{"formula": "Sc2HfZr2Co2", "sg": "P1, #1", "case": "-1% uniaxial strain along [100]", "xc": "HSE", "computed band gap Eg [eV]": 0.00}
{"formula": "tetragonal CsPb2Br5", "case": "on the r2SCAN+rVV10 structure", "xc": "QSGW", "computed band gap Eg [eV]": 5.73, "expt.": "optical gap = 3.26 eV (tetragonal, powder, UV-visible absorption spectroscopy)"}
{"formula": "CoTa2O6", "sg": "P42/mnm, #136", "xc": "HSE", "computed band gap Eg [eV]": 3.94, "expt.": "optical gap = 3.22 eV (taking the gap as direct, at an unstated temperature, by diffuse reflectance, on a powder)"}
{"formula": "GaAlNAs", "sg": "Pmn21, #31", "case": "(1 0 0) surface plane, 8.7 Å film", "xc": "HSE", "computed band gap Eg [eV]": 1.93}
{"formula": "Mo2Re2N", "sg": "R-3m, #166", "xc": "vdW-DF-cx", "computed band gap Eg [eV]": 0.00}
{"formula": "Ag2Be2F7", "sg": "C2/m, #12", "xc": "HSE", "computed band gap Eg [eV]": 0.73}
{"formula": "breathing pyrochlore LiInCr4S8", "xc": "HSE", "computed band gap Eg [eV]": 1.66}
{"formula": "SrHfN2O8", "sg": "P-3, #147", "xc": "HSE", "computed band gap Eg [eV]": 5.74}
{"formula": "Na3TaSSe3", "sg": "R3m, #160", "case": "on the lattice of Ag3TaSSe3", "xc": "GGA-PBEsol", "computed band gap Eg [eV]": 2.38}
{"formula": "TiS", "sg": "I41md, #109", "xc": "vdW-DF3-opt2", "computed band gap Eg [eV]": 0.00}
{"formula": "HgBiSb", "sg": "P21/m", "xc": "HSE", "computed band gap Eg [eV]": 0.00}
{"formula": "Rb2Ca2USe6", "sg": "C2/m, #12", "xc": "HSE", "computed band gap Eg [eV]": 2.11}
{"formula": "Li2MgC2O6", "sg": "R-3", "xc": "HSE06@PBE", "computed band gap Eg [eV]": 6.62}
{"formula": "WICl3", "sg": "C2/m", "xc": "HSE", "computed band gap Eg [eV]": 1.17}
{"formula": "La3SnO", "sg": "Pm-3m, #221", "xc": "HSE", "computed band gap Eg [eV]": 0.00}
{"formula": "Cu2Au2Ag", "sg": "C2/c, #15", "xc": "HSE03", "computed band gap Eg [eV]": 0.00}